Simulation summary

According to PBEsol, ZrCo2Si2 (space group Fmmm) has an αV/3 (300 K) of 7.346 ppm/K, a Grüneisen parameter at 300 K of 1.625, an isobaric heat capacity Cp at T = 300 K of 108.65 J/(mol K) and an entropy (298.15 K) of 111.80 J/(mol K).
At the PET-OMAD-S (machine-learned potential) level, zinc-blende BeSe (space group F-43m) shows an αV/3 (300 K) of 7.080 ppm/K, a Grüneisen parameter at 300 K of 0.831, an isobaric heat capacity Cp at T = 300 K of 39.68 J/(mol K) and an entropy (298.15 K) of 43.84 J/(mol K).
According to PET-OMAD-S (machine-learned potential), rock salt HfN (space group Fm-3m) (pressure: 6 GPa) has an αV/3 (300 K) of 6.626 ppm/K, a Grüneisen parameter at 300 K of 1.824, an isobaric heat capacity Cp at T = 300 K of 38.98 J/(mol K) and an entropy (298.15 K) of 43.22 J/(mol K). In experiments on HfN (Fm-3m) at ambient pressure, the heat capacity is 39.4 J/(mol K) (298.15 K) and the standard entropy is 45.66 J/(mol K) (298 K). In experiments on HfN (cubic B1, Fm-3m) at ambient pressure, the linear thermal expansion coefficient is 6.9 10⁻⁶/K (273 to 1273 K).
At the r²SCAN, harmonic level, NaLaTe2 (space group R-3m) (element: Na) shows an ω_upper/ω_lower of the lowest phonon gap (r2SCAN, 1 if none) of 1, a vibrational zero-point energy at the r²SCAN level of 18.1 meV atom⁻¹, an entropy of lattice vibrations at 298 K at the r2SCAN level of 183.6 J/(mol K), a sodium phonon band centre ωav (r2SCAN) of 115 cm^-1, an average force constant of the Na atoms from the r2SCAN meta-GGA of 19 N/m and an RMS displacement of Na along one axis at 0 K (r2SCAN) of 0.0819 angstrom.
At the PBEsol, harmonic, at constant volume level, TlCuBe2Te4 (space group I-4) shows a constant-volume heat capacity at 298 K (PBEsol, harmonic approximation) of 180.8 J/(mol K).
According to PET-OMAD-S (machine-learned potential), ZrHf2C3 (space group Immm) has a lowest zone-center optical phonon frequency (negative if imaginary) of 134.4 cm^-1, an αV/3 (300 K) of 5.812 ppm/K, a Grüneisen parameter at 300 K of 1.522, an isobaric heat capacity Cp at T = 300 K of 115.80 J/(mol K) and an entropy (298.15 K) of 120.36 J/(mol K).
At the PBEsol level, ordered Al0.5Ga0.5Sb (space group P-4m2) shows an αV/3 (300 K) of 5.182 ppm/K, a Grüneisen parameter at 300 K of 0.618, an isobaric heat capacity Cp at T = 300 K of 46.70 J/(mol K) and an entropy (298.15 K) of 72.00 J/(mol K).
According to PET-OMAD-S (machine-learned potential), ordered In0.25Al0.75As (space group P-43m) has a lowest zone-center optical phonon frequency (negative if imaginary) of 56.74 cm^-1, an αV/3 (300 K) of 4.256 ppm/K, a Grüneisen parameter at 300 K of 0.521, an isobaric heat capacity Cp at T = 300 K of 45.34 J/(mol K) and an entropy (298.15 K) of 62.32 J/(mol K).
According to PET-MAD, harmonic (on a structure that the potential relaxed and DFT didn't), BiI (space group P21/m) has a first phononic band gap edge ratio from a machine-learned interatomic potential (upper/lower, 1 when there is no gap) of 1, a zero-point energy from a machine-learned potential of 12.8 meV atom⁻¹, a vibrational entropy at 298 K by a learned potential of 113.4 J/(mol K) and a MLIP harmonic CV(298 K) of 49.4 J/(mol K). In the lab, BiI (C2/m) shows a standard entropy of 29.5 cal/(mol K) (298 K).
According to PET-OMAD-S (machine-learned potential), rutile SnO2 (space group P42/mnm) (started as Pnnm) has a lowest zone-center optical phonon frequency (negative if imaginary) of 49.03 cm^-1, an αV/3 (300 K) of 3.764 ppm/K, a linear thermal expansivity normal to the c-axis at 300 K of 4.376 ppm/K, a linear thermal expansion coefficient parallel to the c axis at 300 K of 2.541 ppm/K, a Grüneisen parameter at 300 K of 0.782 and an isobaric heat capacity Cp at T = 300 K of 56.85 J/(mol K). When it is measured, the linear thermal expansion coefficient is 4 10⁻⁶/K (tetragonal), the linear thermal expansion coefficient is 4 10⁻⁶/K (rutile, in the basal plane), the linear thermal expansion coefficient is 3.7 10⁻⁶/K (along c, 295 K), the Grüneisen parameter is 0.88 and the heat capacity is 52.63 J/(mol K) (298.15 K).
At the PBEsol level, NbFeAs (space group F-43m) shows an αV/3 (300 K) of 6.394 ppm/K, a Grüneisen parameter at 300 K of 1.606, an isobaric heat capacity Cp at T = 300 K of 67.86 J/(mol K) and an entropy (298.15 K) of 75.03 J/(mol K).
According to PBEsol, harmonic, at constant volume, LaAu2Si2 (space group I4/mmm) (element: Au) has a constant-volume heat capacity at 298 K (PBEsol, harmonic approximation) of 117.0 J/(mol K).
According to r²SCAN, harmonic, LiSrN (space group P42/mmc) has an entropy of lattice vibrations at 298 K at the r2SCAN level of 69.9 J/(mol K), a lowest phonon frequency at cell-doubling wave vectors from r2SCAN (negative values denote imaginary modes) of 55 cm^-1, a r2SCAN maximum zone-center phonon frequency without the nonanalytic correction of 609 cm^-1, an average phonon frequency (r2SCAN) of 290 cm^-1, a vibrational zero-point energy at the r²SCAN level of 54.0 meV atom⁻¹ and a frequency of the leading phonon instability in r²SCAN (negative, 0 if no mode is unstable) of 0 cm^-1.
According to r²SCAN, harmonic, at constant volume, La3YI2O12Cl2 (space group P21212) (element: I) has a constant-volume heat capacity at 298 K (r2SCAN, harmonic approximation) of 392 J/(mol K).
According to r²SCAN+rVV10, harmonic, LuSc2O3Cl3 (space group Pmmn) has an ω_upper/ω_lower of the lowest phonon gap (r2SCAN, 1 if none) of 1, a vibrational zero-point energy at the r²SCAN level of 52.8 meV atom⁻¹ and an entropy of lattice vibrations at 298 K at the r2SCAN level of 223.2 J/(mol K).
At the PBEsol, harmonic level, Na2Pd2Sn (space group P-3m1) shows an upper bound over lower bound of the lowest phononic bandgap from DFT-PBEsol (taken as 1 without a gap) of 1, a zero-point vibrational energy calculated with PBEsol of 23.4 meV atom⁻¹, a PBEsol vibrational entropy S_vib at 298 K of 206.5 J/(mol K) and a constant-volume heat capacity at 298 K (PBEsol, harmonic approximation) of 120.5 J/(mol K).
At the LDA level, wurtzite AlN (space group P63mc) shows a lowest zone-center optical phonon frequency (negative if imaginary) of 238.3 cm^-1, an αV/3 (300 K) of 2.769 ppm/K, a linear thermal expansivity normal to the c-axis at 300 K of 2.972 ppm/K, a linear thermal expansion coefficient parallel to the c axis at 300 K of 2.361 ppm/K, a Grüneisen parameter at 300 K of 0.722 and an isobaric heat capacity Cp at T = 300 K of 30.04 J/(mol K). Experiment gives it a linear thermal expansion coefficient of 4.3 10⁻⁶/K (wurtzite, ceramic, 293 to 473 K, hot-pressed), a linear thermal expansion coefficient of 5.3 10⁻⁶/K (in the basal plane, 293 to 1073 K), a linear thermal expansion coefficient of 4.2 10⁻⁶/K (along c, 293 to 1073 K) and a heat capacity of 30.2 J/(mol K) (ceramic, 300 K).
At the PET-OMAD-S (machine-learned potential) level, ordered MgTe0.25Se0.75 (space group Cm) shows an αV/3 (300 K) of 3.101 ppm/K, a Grüneisen parameter at 300 K of 0.289, an isobaric heat capacity Cp at T = 300 K of 46.44 J/(mol K) and an entropy (298.15 K) of 71.18 J/(mol K).
According to PBEsol, harmonic, at constant volume, TmRuGe (space group Pnma) has a constant-volume heat capacity at 298 K (PBEsol, harmonic approximation) of 71.4 J/(mol K).
According to PBEsol, harmonic, TiIn (space group P4/mmm) has an upper bound over lower bound of the lowest phononic bandgap from DFT-PBEsol (taken as 1 without a gap) of 1, a zero-point vibrational energy calculated with PBEsol of 30.4 meV atom⁻¹, a PBEsol vibrational entropy S_vib at 298 K of 66.4 J/(mol K) and a constant-volume heat capacity at 298 K (PBEsol, harmonic approximation) of 47.2 J/(mol K).
According to PBEsol, harmonic, CrI2 (space group R-3) has an upper bound over lower bound of the lowest phononic bandgap from DFT-PBEsol (taken as 1 without a gap) of 1.37, a zero-point vibrational energy calculated with PBEsol of 18.5 meV atom⁻¹, a PBEsol vibrational entropy S_vib at 298 K of 141.6 J/(mol K) and a constant-volume heat capacity at 298 K (PBEsol, harmonic approximation) of 73.2 J/(mol K). When CrI2 (Cmcm) is measured, the heat capacity is 73.7 J/(mol K) (298.15 K). When CrI2 (phase not stated) is measured, the standard entropy is 154.49 J/(mol K) (298 K).
At the PET-OMAD-S (machine-learned potential) level, TaMo2 (space group I4/mmm) shows a lowest zone-center optical phonon frequency (negative if imaginary) of 160.7 cm^-1, an αV/3 (300 K) of 5.277 ppm/K, a linear thermal expansivity normal to the c-axis at 300 K of 4.982 ppm/K, a linear thermal expansion coefficient parallel to the c axis at 300 K of 5.867 ppm/K, a Grüneisen parameter at 300 K of 1.531 and an isobaric heat capacity Cp at T = 300 K of 70.68 J/(mol K).
At the PBE level, NaI (space group Fm-3m) shows an αV/3 (300 K) of 48.01 ppm/K, a Grüneisen parameter at 300 K of 1.870, an isobaric heat capacity Cp at T = 300 K of 53.08 J/(mol K) and an entropy (298.15 K) of 101.10 J/(mol K). As measured, it has a linear thermal expansion coefficient of 45.5 10⁻⁶/K (NaCl structure, 290 K, optical interference), a Grüneisen parameter of 1.747 (rock salt, single crystal, 298 K, thermodynamic), a heat capacity of 52.09 J/(mol K) (298 K) and a standard entropy of 98.5 J/(mol K) (298 K).
According to PET-OMAD-S (machine-learned potential), cubic Rb2S has a lowest zone-center optical phonon frequency (negative if imaginary) of 79.76 cm^-1, an αV/3 (300 K) of 31.21 ppm/K, a Grüneisen parameter at 300 K of 1.614, an isobaric heat capacity Cp at T = 300 K of 76.59 J/(mol K) and an entropy (298.15 K) of 143.40 J/(mol K). Experiment gives it a standard entropy of 32 cal/(mol K) (298 K).
According to r²SCAN, harmonic, Sc2HfZrN4 (space group P4/mmm) has an ω_upper/ω_lower of the lowest phonon gap (r2SCAN, 1 if none) of 1.11, a vibrational zero-point energy at the r²SCAN level of 67.1 meV atom⁻¹, an entropy of lattice vibrations at 298 K at the r2SCAN level of 137.6 J/(mol K) and a constant-volume heat capacity at 298 K (r2SCAN, harmonic approximation) of 152.8 J/(mol K).
At the PET-OMAD-S (machine-learned potential) level, rutile-type IrO2 shows a lowest zone-center optical phonon frequency (negative if imaginary) of 165.2 cm^-1, an αV/3 (300 K) of 2.293 ppm/K, a Grüneisen parameter at 300 K of 0.709, an isobaric heat capacity Cp at T = 300 K of 51.90 J/(mol K) and an entropy (298.15 K) of 49.62 J/(mol K). Experimentally, it has a linear thermal expansion coefficient of 1.7 10⁻⁶/K (along c, 300 K), a heat capacity of 57.3 J/(mol K) (298 K) and a standard entropy of 51 J/(mol K) (tetragonal, 298 K).
At the PET-OMAD-S (machine-learned potential) level, rock salt BaO (pressure: 3 GPa) shows an αV/3 (300 K) of 13.04 ppm/K, a Grüneisen parameter at 300 K of 1.696, an isobaric heat capacity Cp at T = 300 K of 47.78 J/(mol K) and an entropy (298.15 K) of 71.70 J/(mol K). Experiment gives BaO (Fm-3m) at ambient pressure a linear thermal expansion coefficient of 12.8 10⁻⁶/K. Experiment gives BaO (cubic, Fm-3m) at ambient pressure a standard entropy of 72.1 J/(mol K) (298 K). Experiment gives BaO (rock salt, Fm-3m) at ambient pressure a Grüneisen parameter of 1.598 (296 K) and a heat capacity of 47.28 J/(mol K) (298 K).
At the a learned potential, harmonic, on a structure that the potential relaxed and DFT didn't level, K2FeO3 (space group P21/c) (element: K) shows a first phononic band gap edge ratio from a machine-learned interatomic potential (upper/lower, 1 when there is no gap) of 1.04, a zero-point energy from a machine-learned potential of 54.2 meV atom⁻¹, a vibrational entropy at 298 K by a learned potential of 144.0 J/(mol K), a MLIP-predicted mean potassium phonon frequency of 148 cm^-1 and a 1D u_rms (K, 298 K, ML potential) of 0.118 angstrom.
At the r²SCAN+D4, harmonic level, PSF3 (space group Pnma) shows an ω_upper/ω_lower of the lowest phonon gap (r2SCAN, 1 if none) of 2.86, a vibrational zero-point energy at the r²SCAN level of 69.5 meV atom⁻¹, an entropy of lattice vibrations at 298 K at the r2SCAN level of 150.5 J/(mol K) and a constant-volume heat capacity at 298 K (r2SCAN, harmonic approximation) of 91.5 J/(mol K).
At the r²SCAN, harmonic level, Ga2O3 (space group Cc) shows an ω_upper/ω_lower of the lowest phonon gap (r2SCAN, 1 if none) of 1, a vibrational zero-point energy at the r²SCAN level of 72.3 meV atom⁻¹ and an entropy of lattice vibrations at 298 K at the r2SCAN level of 87.0 J/(mol K). When Ga2O3 (β, C2/m) is measured, the standard entropy is 20.31 cal/(mol K) (298 K).
According to PBEsol, LiLuO2 (space group I41/amd) has a lowest zone-center optical phonon frequency (negative if imaginary) of 119.8 cm^-1, an αV/3 (300 K) of 8.882 ppm/K, a Grüneisen parameter at 300 K of 0.788, an isobaric heat capacity Cp at T = 300 K of 82.84 J/(mol K) and an entropy (298.15 K) of 90.92 J/(mol K).
At the r²SCAN+rVV10, harmonic, at constant volume level, Fr2TeAt6 (space group Fm-3m) shows a constant-volume heat capacity at 298 K (r2SCAN, harmonic approximation) of 223.2 J/(mol K).